Crystal; Space group; System; experimental value; Method; Remark; Result
Zr2SnSrO6; No. 146; at 4 GPa; -; DFT (r2SCAN); -; mean electron mass 0.78 electron masses
thorium nitride chloride; No. 129; -; band gap = 3.79 eV (UV-vis diffuse reflectance); r2SCAN with spin–orbit coupling; -; r2SCAN gap with the coupling 2.82 eV
Ti4InN3; No. 194; -; -; DFT (r2SCAN); -; volume 12 Å³ per atom
In3Pt2ScY2; No. 38; -; -; DFT (r2SCAN); -; "colour CIELAB (L*) 79; colour CIELAB (a*) 0.00; colour CIELAB (b*) 5; colour CIELAB (C*) 5"
Pd2RhV2; No. 139; -; -; DFT (r2SCAN); The state that began with all its spins parallel has lost its moments, and lies 23 meV per spin above this order in r2SCAN, which is far less than parallel spins do in the model. So its spins don't follow the model, and none of these values can be relied on; mean spins with what they induce (V) 0.85 μB
Mn8Nb3Sc; No. 8; -; -; DFT (r2SCAN); -; states at the Fermi level 0.70 per eV per atom
HfAg2Br6; No. 148; -; -; r2SCAN+rVV10; -; "field gradient Vzz (Br) 14.2 ×10²¹ V/m²; field gradient's asymmetry (Br) 0.12; quadrupole coupling size (Br) 106 MHz; highest NQR line (Br) 53.3 MHz"
Cr2Sr2CsF11; No. 139; -; -; hybrid DFT (HSE06); -; sizes of the largest moments within atomic spheres (Cr) 2.39 μB
P63/mmc BN(0001) on I41/a SrAu2O4(110); -; -; -; r2SCAN+rVV10; -; "work of separation 0.489 J/m²; shortest distance across 1.50 Å; interface dipole -0.0162 eV"
Sc4Ni2PdAu; R-3m; -; -; DFT (r2SCAN); -; volume 17 Å³ per atom
WVCa2O6; No. 12; -; -; r2SCAN+U shifted to the HSE06 gap; -; "computed onset above band gap 0.28 eV; onset of direct absorption at 10 per μm 1.54 eV; direct absorption at 589 nm 70 per μm; efficiency of an ideal solar cell 0.5 μm thick by direct absorption 22.0 %"
BaGa2Br8; P2/c; -; -; r2SCAN+rVV10; -; "quadrupole coupling size (Ga) 3.18 MHz; highest NQR line (Ga) 1.74 MHz"
Rh2HfY2; No. 127; -; -; DFT (r2SCAN); -; "wavelength (dip in reflectance) 620 nm; reflectance (dip in reflectance) 50 %"
NbS2BrCl; P-1; -; -; r2SCAN+rVV10; -; "elastic constant (C45) -0.7 GPa; elastic constant (C46) -0.9 GPa; elastic constant (C56) 0.7 GPa"
CaRhSi4; C2/m; -; -; DFT (r2SCAN); -; resistivity times mean free path along worst axis 37.8 ×10⁻¹⁶ Ω m²
gallium antimonide; -; Zn_Ga–V_Ga center; -; DFT (r2SCAN); -; lowest energy found relative to the nearest pair (charge -4, 6.13 Å apart) -0.19 eV
Li4Au4Y3Ca; No. 8; -; -; DFT (r2SCAN); -; "mean distance from Ca to its 12 nearest neighbours 3.189 Å; mean distance from Y to its 12 nearest neighbours 3.194 Å"
Ga12NiDy4; No. 229; -; -; DFT (r2SCAN); -; states at the Fermi level 0.17 per eV per atom
monazite terbium phosphate; -; -; -; DFT (r2SCAN); 4f moments left out; net moment 0.0 μB per atom
Sn4CuNi3Ca2; No. 115; -; -; DFT (r2SCAN); -; "electrons per atom (filled shells, Ni 3d) 9.0; band centre from the Fermi level (filled shells, Ni 3d) -1.75 eV; electrons per atom (filled shells, Cu 3d) 9.8; band centre from the Fermi level (filled shells, Cu 3d) -3.33 eV; electrons per atom (filled shells, Sn 5s) 1.5; band centre from the Fermi level (filled shells, Sn 5s) -7.69 eV"
Ga2ZnFe5; No. 139; -; -; DFT (r2SCAN); -; energy of formation -0.1 eV per atom
Ru4TiHf3; No. 47; -; -; DFT (r2SCAN); -; resistivity times mean free path along worst axis 21.2 ×10⁻¹⁶ Ω m²
silver orthotellurate; No. 148; -; -; r2SCAN with spin–orbit coupling; The undoped crystal's own electrons and holes change the coefficient by 10 μV/K or more up to 10¹⁹ per cm³ at 600 K and up to 10²⁰ at 900 K, and the second set's often at heavier doping and lower temperature too. Those values, of which some even have their sign reversed, hang on the gap, and on giving electrons and holes the same relaxation time. r2SCAN usually makes a gap too narrow. HSE06 gives these bands a gap of 1.20 eV; "undoped Seebeck coefficient (a, 300 K) -310 μV/K; undoped Seebeck coefficient (a, 600 K) -180 μV/K; undoped Seebeck coefficient (a, 900 K) -147 μV/K; undoped Seebeck coefficient (c, 300 K) -336 μV/K; undoped Seebeck coefficient (c, 600 K) -220 μV/K; undoped Seebeck coefficient (c, 900 K) -184 μV/K"
FeH2Br5; P21/m; -; -; r2SCAN+U+rVV10; -; mean electron mass 8.30 electron masses
LiAuF4; I4/mcm; -; -; hybrid DFT (HSE06); without LO-TO splitting; top optical phonon 599 cm⁻¹
In3Se4; No. 166; at 1 GPa; -; rVV10; -; volume 26 Å³ per atom
InNaP2O7; No. 14; -; -; DFT (r2SCAN); without LO-TO splitting; top optical phonon 1249 cm⁻¹
V6FeGe; Pm-3; -; -; DFT (r2SCAN); -; "electrons per atom (filled shells, Ge 4p) 3.2; band centre from the Fermi level (filled shells, Ge 4p) -3.96 eV"
C2/m TiO(20-1) on Fm-3m YP(100); -; -; -; r2SCAN+rVV10; -; "work of separation 1.53 J/m²; shortest distance across 2.36 Å; contact potential -1.23 eV"
RuFe3Sc2C2P2; No. 8; -; -; DFT (r2SCAN); -; "density 6.091 g/cm³; mean distance to the nearest neighbour 1.983 Å; lattice constant a 10.47 Å; lattice constant b 3.516 Å; lattice constant c 6.586 Å; β of the conventional cell 90.88 °"
Ni2SnSb; Pmma; (011) surface; -; DFT (r2SCAN); on (011), next to Ni; barrier to splitting adsorbed H2 in r2SCAN 0.02 eV
olivine Mn2GeS4; -; at 600 K; -; DFT (r2SCAN); -; "median free path (heat carriers) 17 nm; median speed (heat carriers) 2.7 km/s; median lifetime (heat carriers) 5.2 ps"